First-principles data

Calculations on Y6BSe3S2 (C2/m) with r2SCAN meta-GGA yield an average volume per atom of 22.4 Å³/atom.
Calculations on TaAg2Cu3 (P4mm) with r2SCAN meta-GGA yield an average volume per atom of 14.5 Å³/atom.
With r2SCAN meta-GGA, we obtain for InMg2N4Sb (Pmn21, #31) an average volume per atom of 13.9 Å³/atom.
With vdW-DF-cx, we obtain for InAlSSe (Pm) an average volume per atom of 25.9 Å³/atom.
With DFT (PBEsol), we obtain for AsNb3Sb3Ta (Pmm2, #25) an average volume per atom of 19.8 Å³/atom.
In experiments on ScVO4 (I41/amd), the volume is 11.79 Å³/atom (296 K, diffraction). Calculations on scheelite-type scandium orthovanadate (I41/a, #88) with DFT-LDA yield an average volume per atom of 9.9 Å³/atom.
Calculations on Sc12MoC7 (R-3) with r2SCAN meta-GGA yield an average volume per atom of 16.2 Å³/atom.
With r2SCAN meta-GGA, we obtain for potassium thallium titanium oxide (KTlTiO3) (C2/c, #15) an average volume per atom of 17.3 Å³/atom.
Calculations on intermetallic CrCo2Zn3 (Cmmm, #65) with PET-OMat-S (machine-learned potential) yield an average volume per atom of 12.8 Å³/atom.
Calculations on intermetallic BaIrZnIn2 (P4/mmm, #123) with r2SCAN meta-GGA yield an average volume per atom of 26.4 Å³/atom.
Calculations on intermetallic Sr2LaAu3 (Cmmm, #65) with r2SCAN meta-GGA yield an average volume per atom of 27.5 Å³/atom.
With r2SCAN meta-GGA, we obtain for intermetallic Hg5Cu (P4/mmm, #123) an average volume per atom of 22.5 Å³/atom.
With r2SCAN meta-GGA, we obtain for titanium tantalum carbide (Ti4TaC5) (I4/m, #87) (at 5 GPa) an average volume per atom of 10.2 Å³/atom.
Calculations on intermetallic TiNbSn4 (I4/mcm, #140) with r2SCAN meta-GGA yield an average volume per atom of 22.6 Å³/atom.
With r2SCAN meta-GGA, we obtain for NiRhAs4 (P21/c) an average volume per atom of 16.8 Å³/atom.
Calculations on ordered GeTe0.8Se0.2 (I4/mmm, #139) with r²SCAN+rVV10 yield an average volume per atom of 25.4 Å³/atom.